UCuAs2 (P4/nmm): theory against experiment

Net moment
- lab: 0.318 μB/atom (by magnetic measurements, on a single crystal)
- lab: 0.3175 μB (saturation moment per atom, single crystal, magnetisation)
- calculated, r2SCAN: 0.585 μB/atom
- calculated, HISS: 0.536 μB/atom
- calculated, PBEsol+SOC: 0.415 μB/atom
- calculated, OFR2: 0.552 μB/atom
- calculated, PBEsol: 0.525 μB/atom
- calculated, SCAN+rVV10: 0.601 μB/atom
- calculated, optB88-vdW: 0.524 μB/atom
- calculated, AM05: 0.524 μB/atom
- calculated, LDA: 0.512 μB/atom
- calculated, LDA+SOC: 0.368 μB/atom
- calculated, HSE06: 0.549 μB/atom

Density
- lab: 10.04 g/cm³ (tetragonal)
- calculated, PBEsol: 10.54 g/cm³
- calculated, r2SCAN: 9.87 g/cm³